How well do first-principles methods describe chalcopyrite CdGeP2?

Electronic dielectric constant. In the lab it is 9.85 (chalcopyrite). Calculations give 10.8 with r²SCAN, 10.08 with r²SCAN+rVV10 with independent particles and HSE06's gap, 11.06 with r²SCAN with independent particles and r²SCAN's gap, 11.1 with r²SCAN with independent particles and r²SCAN's gap, on the r²SCAN structure, 9.58 with PBE0, 9.96 with r²SCANh, 12.9 with GGA-PBEsol, 12.9 with RPBE, 10.8 with r²SCAN, on the r²SCAN+rVV10 structure, 9.85 with HSE, 10.7 with r²SCAN+D3, 13 with GGA-PBE, 11.8 with revPBE+D3 and 13 with LDA.

Entropy at 300 K. In the lab it is 135.6 J/(mol K) (standard entropy). Calculations give 119.6 J/(K mol CdGeP2) with r²SCAN, 123.1 J/(K mol CdGeP2) with PET-OMAD-S (machine-learned potential) and 121.7 J/(K mol CdGeP2) with GGA-PBEsol.

Melting point. Measurements give 1049 K (chalcopyrite) and 1060 K (approximate). Calculations give 1056 K with r²SCAN and 800.1 K with GGA-PBEsol.

Debye temperature. Measurements give 340 K (chalcopyrite, calorimetric, 0 K value, low-temperature specific heat). Calculations give 268.9 K with MACE-MPA-0 (machine-learned potential), 344.4 K with r²SCAN, 324.2 K with PET-MAD-S 1.6+D3(BJ) (machine-learned potential), 253 K with SevenNet-0 (machine-learned potential), 348.2 K with HSE, 317.4 K with PET-OMAD-S (machine-learned potential) and 334 K with GGA-PBEsol.

Formation energy. In the lab it is -97.2 kJ/mol, or -0.252 eV/atom (formation enthalpy). Calculations give -0.162 eV/atom with HSE, -0.1 eV/atom with GGA-PBEsol, -0.131 eV/atom with HSE06+D3, -0.09 eV/atom with vdW-DF3-opt2, -0.123 eV/atom with GGA-PBE, -0.139 eV/atom with BLYP, -0.196 eV/atom with r²SCAN0, -0.119 eV/atom with revPBE, -0.094 eV/atom with optB86b-vdW, -0.106 eV/atom with rVV10, -0.11 eV/atom with PET-OMat-S (machine-learned potential), -0.167 eV/atom with PBE0, -0.091 eV/atom with LDA and -0.171 eV/atom with r²SCAN.

Hole mobility at 300 K. Experiment gives 25 cm²/(V s) (chalcopyrite, 300 K). Calculations give 400 cm²/(V s) with AMSET without the carriers' screening of phonons (r²SCAN's bands fitted to HSE06's, with spin-orbit coupling).

Volume. Measurements give 22.15 Å³/atom (diffraction). Calculations give 22.69 Å³/atom with rev-vdW-DF2, 21.67 Å³/atom with PBEsol+D3, 22.16 Å³/atom with GGA-PBEsol, 21.58 Å³/atom with LDA, 22.43 Å³/atom with PBE0, 23.11 Å³/atom with GGA-PBE, 22.18 Å³/atom with AM05, 22.46 Å³/atom with r²SCAN, 22.19 Å³/atom with SCAN+rVV10, 22.6 Å³/atom with optB86b-vdW, 21.87 Å³/atom with HSEsol, 22.45 Å³/atom with r²SCAN+SOC, 23.43 Å³/atom with rVV10 and 22.48 Å³/atom with HSE.

Lattice constant a. Experiment gives 5.738 Å (chalcopyrite, single crystal, X-ray diffraction) and 5.741 Å. Calculations give 5.74 Å with r²SCAN+rVV10, 5.74 Å with MS2, 5.718 Å with AM05, 5.756 Å with PBE0, 5.802 Å with GGA-PBE, 5.715 Å with revPBE+D3, 5.867 Å with RPBE, 5.739 Å with r²SCAN+D4, 5.762 Å with HSE, 5.771 Å with rev-vdW-DF2, 5.761 Å with r²SCAN, 5.716 Å with GGA-PBEsol, 5.653 Å with LDA and 5.761 Å with vdW-DF3-opt2.

Static dielectric constant. Experiment gives 12.02 (chalcopyrite). Calculations give 12.2 with HSE, 15.1 with GGA-PBEsol, 15.6 with GGA-PBE, 14 with revPBE+D3, 13 with r²SCAN+rVV10, 12.3 with r²SCANh, 12 with HSEsol, 15.8 with RPBE, 13 with r²SCAN+D3, 15.7 with revPBE, 15 with LDA, 13 with B3LYP, 13.2 with r²SCAN and 11.8 with PBE0.

Thermal expansion at 300 K. Measurements give 3.2 10⁻⁶/K (300 K). Calculations give 5.131 10⁻⁶/K with PET-OMAD-S (machine-learned potential), 6 10⁻⁶/K with r²SCAN, quasi-harmonic to first order, 4.958 10⁻⁶/K with GGA-PBEsol and 5.449 10⁻⁶/K with r²SCAN.